With HSE, we obtain for Ca2CuO3 (dicalcium cuprate) [Immm] a largest sphere-integrated Cu moment magnitude of 0.64 μB. Measurements on it find an ordered moment of 0.09 μB (quasi one-dimensional corner-sharing Cu-O chain structure, single crystal, for Cu, zero-field muon spin relaxation).
Calculations on MgVO2 [R-3m] with HSE yield a largest sphere-integrated V moment magnitude of 2.18 μB.
Calculations on NaBa3Tc2O9 [P-3m1] with HSE yield a largest sphere-integrated Tc moment magnitude of 0.85 μB and a largest sphere-integrated O moment magnitude of 0.13 μB.
Calculations on CsMn2Br6 [C2/m] with HSE yield a largest sphere-integrated Mn moment magnitude of 4.32 μB.
Calculations on AgPtF4 [I4/mcm] with HSE yield a largest sphere-integrated Pt moment magnitude of 0.53 μB.
With HSE, we obtain for AgNi4S8 [F-43m] a largest sphere-integrated Ni moment magnitude of 0.65 μB and a largest sphere-integrated S moment magnitude of 0.18 μB.
With HSE, we obtain for Ag2Ir2O7 [Fd-3m] a largest sphere-integrated Ir moment magnitude of 0.73 μB, a largest sphere-integrated O moment magnitude of 0.52 μB and a largest sphere-integrated Ag moment magnitude of 0.35 μB.
With HSE, we obtain for BaFe2(P2O7)2 [C2/c] a largest sphere-integrated Fe moment magnitude of 4.13 μB.